We ran PBEsol on pyrochlore Y₂V₂O₇ (at 1.5 gigapascals) and found that its DOS spin polarization near EF is 97.71 % and its maximum local spin moment is 1.003 μB.

We ran r2SCAN on TiIrZn [P3̄m1] and found that its cell volume per atom is 14.5 Å3/atom.

We ran r2SCAN+U on ZnCoP₂O₇ [P1̄] and found that its 2p orbital population per O atom (occupied states) is 5.1 and its occupied O 2p band center relative to the valence band maximum is -3.93 eV.

We ran PBEsol+D3 on cubic BAs [F-43m] (-3% uniaxial strain along [001]) and found that its lowest optical-branch frequency at the BZ center (negative for an imaginary mode) is 713.1 cm⁻¹.

We ran BEEF-vdW on the InBSb₂ (112̄0) surface [P3m1] (8.1 Å thick film) and found that its calculated band gap is 0.19 eV.

When L10 MnPd [P4/mmm] is calculated with r2SCAN, the average Mn vibrational frequency ωav is 185 cm⁻¹ and the average Pd vibrational frequency ωav is 140 cm⁻¹.

When Ac2MgHfTe6 [P21/c] is calculated with r2SCAN, the ε_elec from r2SCAN is 11.55.

When Mg7Al10 [R-3m] is calculated with r2SCAN, the ρλ along the worst axis is 17.9 ×10⁻¹⁶ Ω m².

When AlGeI [Cmcm] is calculated with r2SCAN+rVV10 shifted to the HSE06 gap, the calculated excess of the optical onset over the energy gap is 1.18 eV, the direct absorption onset at α = 10 μm⁻¹ is 2.75 eV, the α_direct at λ = 589 nm is 0.84 per μm and the photovoltaic efficiency limit of a 0.5 μm film from direct optical transitions is 10.6 %.

When Ce3Si2S8I [C2/c] is calculated with r2SCAN, the magnetisation μ0M is 0.068 T.

We ran HSE06+SOC on CB electrons in Ag₂Al₂SeS₃ [C2] and found that its (PF/τ)_max (300 K) is 1.9 ×10¹⁰ W/(m K² s), its (PF/τ)_max (600 K) is 5.3 ×10¹⁰ W/(m K² s) and its (PF/τ)_max (900 K) is 9.5 ×10¹⁰ W/(m K² s).

We ran r2SCAN+U on layered LiCoO₂ [R3̄m] and found that its modulus of elasticity in shear is 105 GPa and its elastic modulus (E) is 260 GPa. As measured, LiCoO2 (R-3m) has a shear modulus of 80 GPa (pulse-echo ultrasound) and a Young's modulus of 198 GPa (pulse-echo ultrasound).

We ran r2SCAN+U on Rb2Ni(H2P2O7)2·2H2O [P-1] and found that its convex hull distance ΔE_hull is 0.0 meV atom⁻¹ and its crystal density is 2.81 g/cc.

We ran HSE06 on In₂AlGaSe₆ [P1] and found that its calculated band gap is 1.93 eV.

When Ca₄Cl₃FAt₄ [I4̄2m] is calculated with r2SCAN+D3(BJ)-ATM, the hole effective mass (harmonic mean over directions) is 1.816 m₀ and the largest normal-mode wavenumber at the simulation cell's Brillouin-zone center is 292.4 cm⁻¹.

When NbW₂Te₂Se₄ [P3m1] is calculated with r2SCAN+rVV10, the formation energy from the elements is -0.52 eV/atom.